DFT results

Formula; Space group; Case; Functional; Remark; Result; experiment
Ca5In2P6; Pbam; at 300 K; r2SCAN meta-GGA; -; "lattice thermal conductivity (a) 2.3 W/(m K); lattice thermal conductivity (b) 2.1 W/(m K); lattice thermal conductivity (c) 4.2 W/(m K)"; -
Li2 O6 Te1 Zr1; R3, No. 146; calculated at 300 K; r2SCAN meta-GGA; -; "lattice thermal conductivity 7.3 W/(m K); isotopically pure lattice thermal conductivity 7.3 W/(m K); lattice thermal conductivity in 100 nm grains 5.1 W/(m K); lattice thermal diffusivity 2.5 mm²/s; isochoric heat capacity 2.87 MJ/(m³ K); heat capacity weighted anharmonic linewidth percent of frequency 2.1"; thermal conductivity = 4.14 W/(m K) (in the basal plane, 295 K)
In1 O3 Si1; P3̄1m, No. 162; calculated at 300 K; r2SCAN meta-GGA; -; "lattice thermal conductivity 26 W/(m K); isotopically pure lattice thermal conductivity 26 W/(m K); lattice thermal conductivity in 100 nm grains 8.7 W/(m K); lattice thermal diffusivity 12 mm²/s; isochoric heat capacity 2.06 MJ/(m³ K); heat capacity weighted anharmonic linewidth percent of frequency 0.89"; -
B1 La1 S3; Pna2₁, No. 33; calculated at 600 K; r2SCAN meta-GGA; -; "lattice thermal conductivity 0.89 W/(m K); isotopically pure lattice thermal conductivity 0.90 W/(m K); lattice thermal conductivity in 100 nm grains 0.78 W/(m K); lattice thermal diffusivity 0.49 mm²/s; isochoric heat capacity 1.83 MJ/(m³ K); heat capacity weighted anharmonic linewidth percent of frequency 4.9"; -
orthorhombic perovskite YCoO₃; -; calculated at 600 K; r2SCAN+U; -; "lattice thermal conductivity 5.1 W/(m K); isotopically pure lattice thermal conductivity 5.1 W/(m K); lattice thermal conductivity in 100 nm grains 3.9 W/(m K); lattice thermal diffusivity 1.4 mm²/s; isochoric heat capacity 3.73 MJ/(m³ K); heat capacity weighted anharmonic linewidth percent of frequency 2.7"; -
Sr2YGaS5; Cmc21; at 300 K; r2SCAN meta-GGA; -; "lattice thermal conductivity 2.4 W/(m K); isotopically pure lattice thermal conductivity 2.4 W/(m K); lattice thermal conductivity in 100 nm grains 1.8 W/(m K); lattice thermal diffusivity 1.5 mm²/s; isochoric heat capacity 1.59 MJ/(m³ K); heat capacity weighted anharmonic linewidth percent of frequency 1.8"; -
low-temperature CrI₃; -; calculated at 600 K; r2SCAN+U+rVV10; -; "lattice thermal conductivity 1.2 W/(m K); isotopically pure lattice thermal conductivity 1.2 W/(m K); lattice thermal conductivity in 100 nm grains 0.97 W/(m K); lattice thermal diffusivity 0.99 mm²/s; isochoric heat capacity 1.19 MJ/(m³ K); heat capacity weighted anharmonic linewidth percent of frequency 2.6"; -
Mg2ZnBi2; Ibam; at 300 K; r2SCAN+rVV10; "metallic, and in good metals electrons carry most of the heat; the lattice part leaves out scattering by electrons, so may be too high"; "lattice thermal conductivity (a) 1.2 W/(m K); lattice thermal conductivity (b) 0.78 W/(m K); lattice thermal conductivity (c) 1.3 W/(m K)"; -
Gd1 K1 Te4; P4/nbm, No. 125; calculated at 300 K; r2SCAN+rVV10; -; "lattice thermal conductivity (a) 1.9 W/(m K); lattice thermal conductivity (b) 1.9 W/(m K); lattice thermal conductivity (c) 0.61 W/(m K)"; -
Mn2 O9 Sr3 Ti1; P3̄m1, No. 164; calculated at 300 K; r2SCAN+U; -; "lattice thermal conductivity (a) 8.2 W/(m K); lattice thermal conductivity (b) 8.2 W/(m K); lattice thermal conductivity (c) 7.7 W/(m K)"; -
layered antiperovskite Li₇O₂Br₃; -; calculated at 300 K; r2SCAN meta-GGA; -; "lattice thermal conductivity 2.3 W/(m K); isotopically pure lattice thermal conductivity 2.3 W/(m K); lattice thermal conductivity in 100 nm grains 2.0 W/(m K); lattice thermal diffusivity 0.92 mm²/s; isochoric heat capacity 2.51 MJ/(m³ K); heat capacity weighted anharmonic linewidth percent of frequency 6.7"; -
MoTe2; P21/m; at 300 K; r2SCAN+rVV10; "metallic, and in good metals electrons carry most of the heat; the lattice part leaves out scattering by electrons, so may be too high"; "lattice thermal conductivity (a) 13 W/(m K); lattice thermal conductivity (b) 9.5 W/(m K); lattice thermal conductivity (c) 0.90 W/(m K)"; MoTe2 (P63/mmc): thermal conductivity = 19 W/(m K) (single crystal, in the basal plane, 300 K, beam-offset TDTR), thermal conductivity = 2.5 W/(m K) (single crystal, along c, 300 K, TDTR)
Al1 Bi2 Ni1 O6; R3, No. 146; calculated at 600 K; r2SCAN+U; -; "lattice thermal conductivity 2.2 W/(m K); isotopically pure lattice thermal conductivity 2.2 W/(m K); lattice thermal conductivity in 100 nm grains 1.8 W/(m K); lattice thermal diffusivity 0.66 mm²/s; isochoric heat capacity 3.32 MJ/(m³ K); heat capacity weighted anharmonic linewidth percent of frequency 6.7"; -
Mg7FeSi4O16; P-1; at 600 K; r2SCAN+U; -; "lattice thermal conductivity 4.2 W/(m K); isotopically pure lattice thermal conductivity 4.3 W/(m K); lattice thermal conductivity in 100 nm grains 3.6 W/(m K); lattice thermal diffusivity 1.2 mm²/s; isochoric heat capacity 3.53 MJ/(m³ K); heat capacity weighted anharmonic linewidth percent of frequency 3.1"; -
rhombohedral La2NiMnO6; R-3; at 600 K; r2SCAN+U; -; "lattice thermal conductivity (a) 1.4 W/(m K); lattice thermal conductivity (b) 1.4 W/(m K); lattice thermal conductivity (c) 1.6 W/(m K)"; -
CuMg2GaSe4; I-42m; at 300 K; r2SCAN meta-GGA; -; "lattice thermal conductivity 5.8 W/(m K); isotopically pure lattice thermal conductivity 5.9 W/(m K); lattice thermal conductivity in 100 nm grains 3.0 W/(m K); lattice thermal diffusivity 3.6 mm²/s; isochoric heat capacity 1.61 MJ/(m³ K); heat capacity weighted anharmonic linewidth percent of frequency 1.6"; -
Ge2 Hf1 O8 Zr1; I4̄m2, No. 119; calculated at 300 K; r2SCAN meta-GGA; -; "lattice thermal conductivity (a) 11 W/(m K); lattice thermal conductivity (b) 11 W/(m K); lattice thermal conductivity (c) 12 W/(m K)"; -
In1 O4 Ru1; P2₁/c, No. 14; calculated at 300 K; r2SCAN meta-GGA; -; "lattice thermal conductivity 12 W/(m K); isotopically pure lattice thermal conductivity 12 W/(m K); lattice thermal conductivity in 100 nm grains 7.1 W/(m K); lattice thermal diffusivity 4.4 mm²/s; isochoric heat capacity 2.69 MJ/(m³ K); heat capacity weighted anharmonic linewidth percent of frequency 1.5"; -
Ga1 O3 Si1; P3̄1m, No. 162; calculated at 300 K; r2SCAN meta-GGA; -; "lattice thermal conductivity (a) 50 W/(m K); lattice thermal conductivity (b) 50 W/(m K); lattice thermal conductivity (c) 30 W/(m K)"; -
Ca1 Ga2 O4; Fd3̄m, No. 227; calculated at 300 K; r2SCAN meta-GGA; -; "lattice thermal conductivity 6.5 W/(m K); isotopically pure lattice thermal conductivity 6.5 W/(m K); lattice thermal conductivity in 100 nm grains 4.5 W/(m K); lattice thermal diffusivity 2.3 mm²/s; isochoric heat capacity 2.76 MJ/(m³ K); heat capacity weighted anharmonic linewidth percent of frequency 4.8"; -
D019 MoCo₃; -; calculated at 600 K; r2SCAN meta-GGA; "metallic, and in good metals electrons carry most of the heat; the lattice part leaves out scattering by electrons, so may be too high"; "lattice thermal conductivity (a) 11 W/(m K); lattice thermal conductivity (b) 11 W/(m K); lattice thermal conductivity (c) 16 W/(m K)"; -
Bi2 Cl1 Er1 O4; P4/mmm, No. 123; calculated at 600 K; r2SCAN meta-GGA; -; "lattice thermal conductivity (a) 4.4 W/(m K); lattice thermal conductivity (b) 4.4 W/(m K); lattice thermal conductivity (c) 0.68 W/(m K)"; -
Ca4 P2 Te1; I4̄2d, No. 122; calculated at 300 K; r2SCAN+rVV10; -; "lattice thermal conductivity 1.9 W/(m K); isotopically pure lattice thermal conductivity 1.9 W/(m K); lattice thermal conductivity in 100 nm grains 1.5 W/(m K); lattice thermal diffusivity 1.2 mm²/s; isochoric heat capacity 1.53 MJ/(m³ K); heat capacity weighted anharmonic linewidth percent of frequency 2.0"; -
F6 Rh1 Ru1; R3̄, No. 148; calculated at 300 K; r2SCAN meta-GGA; -; "lattice thermal conductivity 21 W/(m K); isotopically pure lattice thermal conductivity 21 W/(m K); lattice thermal conductivity in 100 nm grains 13 W/(m K); lattice thermal diffusivity 7.4 mm²/s; isochoric heat capacity 2.78 MJ/(m³ K); heat capacity weighted anharmonic linewidth percent of frequency 1.8"; -